First-principles data

| formula | symmetry | case | theory | remark | result | experiment |
|---|---|---|---|---|---|---|
| Ga3AlN4 | Cm | - | HSE06 hybrid DFT | - | ε∞ 4.86; refraction index 2.20; refractive index anisotropy (Δn) 0.033; normal-incidence reflectance below the band gap 0.141; αel 12.0 Å³ per formula unit | - |
| hexagonal NbSi2 | - | - | GGA-PBEsol | - | average volume per atom 14.4 A^3/atom | volume 14.60 Å³/atom (diffraction) |
| Mo2Fe3Ni | P63/mmc | - | r2SCAN meta-GGA | - | resistivity–mean free path product along the worst axis 19.3 ×10⁻¹⁶ Ω m² | - |
| Li2Sc2IrPdSn2 | P-4m2 | - | r2SCAN meta-GGA | - | ε″ (interband, 3 eV) 17; ε″ (interband, 5 eV) 14 | - |
| Al2S3 | P-3m1 | - | vdW-DF3-opt2 | - | average volume per atom 19.8 A^3/atom | - |
| PbSnTe2 | R3m | - | r²SCAN+rVV10 | - | pressure derivative of the highest mode frequency 0.3 cm-1/GPa; Grüneisen parameter γi of the highest-wavenumber mode 0.10; minimum mode Grüneisen parameter for frequencies at or above 50 cm-1 0.0; bulk modulus (K) 28 GPa | - |
| Ca3MgIn | Cmcm | (110) face, Ca termination above Mg, Ca and In | r2SCAN meta-GGA | - | vacuum work function 3.02 eV | - |
| Fe5Ni2 | R-3m | (10-14) face | r2SCAN meta-GGA | - | vacuum work function 4.16 eV | - |
| La6MnGe2S14 | P3 | - | r²SCAN and PBEsol+U | - | largest thickness-shear coupling k² 4.2 %; maximum effective transverse piezoelectric coefficient e31,f 0.73 C/m²; maximum piezoelectric energy-harvesting figure of merit (FOM) 3.0 GPa | - |
| Y4O | C2/c | - | r²SCAN+rVV10 | - | theoretical density 4.28 g/cm³ | - |
| Mg2ScPd3 | P4/mmm | under uniaxial strain of +1.5% in the [110] direction | TM | - | DOS within ~0.2 eV of EF 0.476 states/eV per atom | - |
| CuFeSe2 | P-42m | - | r2SCAN meta-GGA | without scattering by spins | lattice thermal conductivity along the a axis at 300 K from the Boltzmann transport equation with r2SCAN 4.41 W/m·K; BTE-calculated b-direction phonon thermal conductivity κph at 300 K in r2SCAN 4.41 W/m·K; lattice contribution to the c-axis thermal conductivity at 300 K from Boltzmann transport theory at the r2SCAN level 6.31 W/m·K; directionally averaged lattice thermal conductivity κl at 300 K for a monoisotopic composition (Peierls–Boltzmann equation, r2SCAN) 5.09 W/m·K; maximum directional lattice thermal conductivity at 300 K from the Boltzmann transport equation with r2SCAN 6.31 W/m·K | - |